[r2SCAN meta-GGA] CeB2C in R-3m: density = 6.06 g/cm³, energy relative to competing phases = -37 meV atom⁻¹, cohesive energy (E_coh) = 6.59 eV per atom, Fermi-level density of states = 0.54 per eV per atom
[HSE06 hybrid DFT] rhombohedral K2Sn2O3: computed energy band gap = 1.73 eV
[r2SCAN+rVV10] RbMo3Te3 in P63/m, hexagonal: density = 6.50 g/cm³, energy relative to competing phases = -75 meV atom⁻¹, cohesive energy (E_coh) = 4.35 eV per atom
[GGA-PBEsol] AlZrC2 in R-3m, rhombohedral: formation enthalpy = -0.08 eV per atom
[PET-OMAD-S (machine-learned potential)] rock-salt hafnium(III) nitride, at 12 GPa: shear modulus (VRH average) = 179.1 GPa, VRH Young's modulus = 448.5 GPa, elastic tensor component C11 = 703.1 GPa, elastic tensor component C12 = 100.1 GPa, elastic tensor component C44 = 124.7 GPa, polycrystalline Poisson's ratio ν (Hill average) = 0.252; vs experiment: HfN (Fm-3m) at ambient pressure: shear modulus 141 GPa (isotropic average), Young's modulus 420 GPa (ceramic, 298 K, stoichiometric, porosity unknown), C11 679 GPa (295 K, neutron scattering), C44 150 GPa (295 K, neutron scattering); HfN (cubic, Fm-3m) at ambient pressure: Poisson's ratio 0.25; HfN (rock salt, Fm-3m) at ambient pressure: C12 119 GPa
[GGA-PBEsol] Cs2TlSb3 in R3m: density = 6.10 g/cm³
[r2SCAN meta-GGA] TiFe6Si in P4/mmm, tetragonal: maximum magnetic moment on an individual atom = 2.76 μ_B, saturation magnetization = 1.57 T, abs((N_↑ − N_↓)/(N_↑ + N_↓)) at E_F = 47 %, energy gain of the FM state over the most stable alternative spin configuration = 135.4 meV per magnetic atom
[r2SCAN meta-GGA] K2SnAs2S6 in P-3, trigonal: formation enthalpy = -0.73 eV per atom
[LDA+SOC] ordered Ga0.5Al0.5P in P-4m2, tetragonal, +1% biaxial strain in the (001) plane: hole conductivity effective mass (directional harmonic mean) = 0.291 mₑ
[r2SCAN+rVV10] Hg2UO4 in C2/m, monoclinic: total magnetic moment per atom = 0.00 μB/atom
[GGA-PBE] CaF2-type platinum dialuminide: V/N = 17.5 Å^3/atom; vs experiment: volume 17.20 Å³/atom (diffraction)
[GGA-PBEsol] zinc germanium dinitride in R-3m, rhombohedral, +2.4% biaxial strain in the (0001) plane: incompressibility = 181 GPa
[r2SCAN meta-GGA] SrCu in P63/mmc, hexagonal: unscreened plasma frequency ω_p from the r²SCAN functional = 3.95 eV, 300 K resistivity of 8-nm-wide square nanowires calculated with the r²SCAN functional = 26.0 micro-ohm cm, ρ_ph(77 K) from Ziman's formula with r2SCAN = 2.35 micro-ohm cm, r2SCAN phonon-limited TCR at 300 K = 0.35 % per K, electron transport lifetime τ_tr at 300 K (Drude model, r2SCAN) = 26.4 fs, resistivity ratio of the least conductive to the most conductive direction at the r2SCAN level = 1.05
[GGA-PBE] LaY in P4/nmm, tetragonal: density = 5.42 g/cm³, energy relative to competing phases = 29 meV atom⁻¹, cohesive energy (E_coh) = 4.18 eV per atom, Fermi-level density of states = 1.64 per eV per atom
[r2SCAN meta-GGA] Pr2NiCoO6 in R-3, rhombohedral: incompressibility = 189 GPa
[r2SCAN meta-GGA] Li3GdSb2 in P-3m1: shear elastic modulus = 35.7 GPa, Young's modulus of elasticity = 85 GPa
[GGA-PBEsol] K3OI in Pm-3m, cubic, at 2 GPa: unit cell dimension a = 5.132 Å, density = 3.197 g/cm³, ⟨d_NN⟩ = 2.779 Å, shortest I nearest-neighbour distance = 3.629 Å, longest I bond length in the first coordination shell = 3.629 Å, volumetric strain = -7.566 %; vs experiment: K3OI (Pm-3m) at ambient pressure: a = 5.283 Å (diffraction)
[r2SCAN+rVV10] KAg3S2 in P-3m1: density = 4.62 g/cm³, cohesive energy (E_coh) = 3.20 eV per atom
[r2SCAN meta-GGA] cubic perovskite lead metagermanate: V/N = 11.4 Å^3/atom; vs experiment: PbGeO3 (R-3): volume 17.08 Å³/atom (293 K, diffraction)
[r2SCAN+rVV10] dibarium ferrite in I4/mmm, tetragonal: density = 6.02 g/cm³, cohesive energy (E_coh) = 5.50 eV per atom
[HSE06 hybrid DFT] CsFeO2 in I-42d, tetragonal: total magnetic moment per atom = 0.00 μB/atom
[r2SCANh] La3BN4 in R-3c, rhombohedral: total magnetic moment per atom = 0.00 μB/atom
[r2SCAN+rVV10] Hf5Si3N in P63/mcm, hexagonal, species: Al2O3 O2: energy given off on taking up solid Al2O3 = 0 eV per formula unit of Al₂O₃, first-step Al2O3 uptake by mass = 0.0 %, energy released on O2 uptake = 10.65 eV per molecule, first-step O2 uptake by mass = 3.2 %
[VASP (PBEsol with hybrid band edges)] CuBr:Na ([Na] = 10^18 cm⁻³, growth temperature 250 °C, anion share 0.7): log10 p (cm^-3) = 15.44, acceptor ionization energy E_A = 0.238 eV, log10 of the compensating charge concentration in cm⁻³ = 19.56, log10 of the solubility limit in cm⁻³ = 18.28, supersaturation of the dopant = -0.0293 eV
[r2SCAN meta-GGA] Ac7CoN2 in P-3m1, trigonal: V/N = 33.6 Å^3/atom
[rev-vdW-DF2] kotulskite (palladium monotelluride), at 2 GPa: lowest ω_opt(Γ) (< 0 if imaginary) = 83.65 cm-1
[r2SCAN+rVV10] Rb2PtS2 in Immm, orthorhombic: V/N = 25.8 Å^3/atom; vs experiment: volume 26.33 Å³/atom (diffraction)
[r2SCAN meta-GGA] AuGaTe2 in Ibam, orthorhombic: total magnetic moment per atom = 0.00 μB/atom
[HSE06 hybrid DFT] Rb2CuRhCl6 in Fm-3m, cubic: computed direct gap E_g^dir = 2.05 eV
[r2SCAN meta-GGA] Sc3O3(BO3) in P63/m, hexagonal: density = 3.38 g/cm³, energy relative to competing phases = 53 meV atom⁻¹, cohesive energy (E_coh) = 7.04 eV per atom
[GW (G₀W₀@PBE)] zinc-blende SiGe in F-43m: computed lowest direct bandgap = 2.229 eV
[r2SCAN meta-GGA] BaZnOS in Cmcm: V/N = 19.5 Å^3/atom; vs experiment: volume 19.47 Å³/atom (240 K, diffraction)